According to r2SCAN+rVV10, ZrTeS2 in P21/m (at 300 K) has a κ_lat (a axis) of 7.7 W m-1 K-1, a lattice thermal conductivity along the b axis of 10 W m-1 K-1 and a lattice thermal conductivity along the c axis of 1.4 W m-1 K-1.

At the r2SCAN+U+rVV10 level, O1-nickel dioxide (at 300 K) shows a κ_lat (a axis) of 420 W m-1 K-1, a lattice thermal conductivity along the b axis of 420 W m-1 K-1 and a lattice thermal conductivity along the c axis of 5.4 W m-1 K-1.

According to DFT-r2SCAN, Cu2Al2Se3S in C2, monoclinic (at 300 K) has a κL of 5.8 W m-1 K-1, a lattice thermal conductivity κl in the absence of isotopic disorder of 5.8 W m-1 K-1, a lattice contribution to the thermal conductivity with 100 nm grains of 2.4 W m-1 K-1, a phononic thermal diffusivity of 3.2 mm²/s, a CV/V of 1.81 MJ/(m³ K) and an anharmonic phonon line width in % of frequency (heat-capacity-weighted average) of 2.4.

According to DFT-r2SCAN, Ba3LaIrO6 in R-3c, rhombohedral (at 300 K) has a κ_lat (a axis) of 3.6 W m-1 K-1, a lattice thermal conductivity along the b axis of 3.6 W m-1 K-1 and a lattice thermal conductivity along the c axis of 5.4 W m-1 K-1.

At the DFT-r2SCAN level, yttrium disulfide in C2/m, monoclinic (at 300 K) shows a κL of 8.2 W m-1 K-1, a lattice thermal conductivity κl in the absence of isotopic disorder of 8.2 W m-1 K-1, a lattice contribution to the thermal conductivity with 100 nm grains of 5.3 W m-1 K-1, a phononic thermal diffusivity of 5.0 mm²/s, a CV/V of 1.63 MJ/(m³ K) and an anharmonic phonon line width in % of frequency (heat-capacity-weighted average) of 1.3.

At the r2SCAN+U level, Mg(VO)2(PO4)2 in P21/c, monoclinic (at 600 K) shows a κL of 3.2 W m-1 K-1, a lattice thermal conductivity κl in the absence of isotopic disorder of 3.2 W m-1 K-1, a lattice contribution to the thermal conductivity with 100 nm grains of 2.7 W m-1 K-1, a phononic thermal diffusivity of 1.0 mm²/s, a CV/V of 3.15 MJ/(m³ K) and an anharmonic phonon line width in % of frequency (heat-capacity-weighted average) of 3.4.

According to r2SCAN+rVV10, gallium(II) sulfide in R3m, rhombohedral (at 300 K) has a κL of 27 W m-1 K-1, a lattice thermal conductivity κl in the absence of isotopic disorder of 29 W m-1 K-1, a lattice contribution to the thermal conductivity with 100 nm grains of 12 W m-1 K-1, a phononic thermal diffusivity of 16 mm²/s, a CV/V of 1.72 MJ/(m³ K) and an anharmonic phonon line width in % of frequency (heat-capacity-weighted average) of 0.47. As measured, GaS (P63/mmc) has a thermal conductivity of 10 W/(m K) (single crystal, in the basal plane, 295 K, steady-state heat flow).

At the DFT-r2SCAN level, SmPS in Pnma (at 300 K) shows a κL of 6.0 W m-1 K-1, a lattice thermal conductivity κl in the absence of isotopic disorder of 6.2 W m-1 K-1, a lattice contribution to the thermal conductivity with 100 nm grains of 4.0 W m-1 K-1, a phononic thermal diffusivity of 3.4 mm²/s, a CV/V of 1.77 MJ/(m³ K) and an anharmonic phonon line width in % of frequency (heat-capacity-weighted average) of 0.90.

At the r2SCAN+rVV10 level, beryllium bromide in Ibam, orthorhombic (at 600 K) shows a κL of 1.2 W m-1 K-1, a lattice thermal conductivity κl in the absence of isotopic disorder of 1.2 W m-1 K-1, a lattice contribution to the thermal conductivity with 100 nm grains of 1.1 W m-1 K-1, a phononic thermal diffusivity of 0.80 mm²/s, a CV/V of 1.52 MJ/(m³ K) and an anharmonic phonon line width in % of frequency (heat-capacity-weighted average) of 7.1.

At the DFT-r2SCAN level, CuSc2B4O10 in P21/c (at 300 K) shows a κL of 7.4 W m-1 K-1, a lattice thermal conductivity κl in the absence of isotopic disorder of 7.5 W m-1 K-1, a lattice contribution to the thermal conductivity with 100 nm grains of 5.1 W m-1 K-1, a phononic thermal diffusivity of 2.6 mm²/s, a CV/V of 2.84 MJ/(m³ K) and an anharmonic phonon line width in % of frequency (heat-capacity-weighted average) of 1.3.

At the r2SCAN+rVV10 level, AlGeTe3 in P-31m (at 300 K) shows a κL of 3.7 W m-1 K-1, a lattice thermal conductivity κl in the absence of isotopic disorder of 3.8 W m-1 K-1, a lattice contribution to the thermal conductivity with 100 nm grains of 2.4 W m-1 K-1, a phononic thermal diffusivity of 2.8 mm²/s, a CV/V of 1.32 MJ/(m³ K) and an anharmonic phonon line width in % of frequency (heat-capacity-weighted average) of 2.4.

At the DFT-r2SCAN level, orthorhombic lithium gallium selenide (at 300 K) shows a κL of 7.7 W m-1 K-1, a lattice thermal conductivity κl in the absence of isotopic disorder of 7.9 W m-1 K-1, a lattice contribution to the thermal conductivity with 100 nm grains of 3.7 W m-1 K-1, a phononic thermal diffusivity of 4.8 mm²/s, a CV/V of 1.61 MJ/(m³ K) and an anharmonic phonon line width in % of frequency (heat-capacity-weighted average) of 1.0.

At the DFT-r2SCAN level, calcium tantalum oxynitride in Pmc21, orthorhombic (at 300 K) shows a κL of 3.9 W m-1 K-1, a lattice thermal conductivity κl in the absence of isotopic disorder of 3.9 W m-1 K-1, a lattice contribution to the thermal conductivity with 100 nm grains of 3.0 W m-1 K-1, a phononic thermal diffusivity of 1.5 mm²/s, a CV/V of 2.64 MJ/(m³ K) and an anharmonic phonon line width in % of frequency (heat-capacity-weighted average) of 2.5.

At the DFT-r2SCAN level, Sr2Ga2S5 in Pbca, orthorhombic (at 300 K) shows a κL of 1.5 W m-1 K-1, a lattice thermal conductivity κl in the absence of isotopic disorder of 1.6 W m-1 K-1, a lattice contribution to the thermal conductivity with 100 nm grains of 1.1 W m-1 K-1, a phononic thermal diffusivity of 0.96 mm²/s, a CV/V of 1.60 MJ/(m³ K) and an anharmonic phonon line width in % of frequency (heat-capacity-weighted average) of 2.2.

At the DFT-r2SCAN level, MgRuO4 in Pnc2 (at 600 K) shows a κ_lat (a axis) of 3.6 W m-1 K-1, a lattice thermal conductivity along the b axis of 4.5 W m-1 K-1 and a lattice thermal conductivity along the c axis of 5.5 W m-1 K-1.

According to DFT-r2SCAN, Cs3P6N11 in P4132, cubic (at 300 K) has a κL of 3.1 W m-1 K-1, a lattice thermal conductivity κl in the absence of isotopic disorder of 3.1 W m-1 K-1, a lattice contribution to the thermal conductivity with 100 nm grains of 2.2 W m-1 K-1, a phononic thermal diffusivity of 1.9 mm²/s, a CV/V of 1.63 MJ/(m³ K) and an anharmonic phonon line width in % of frequency (heat-capacity-weighted average) of 0.73.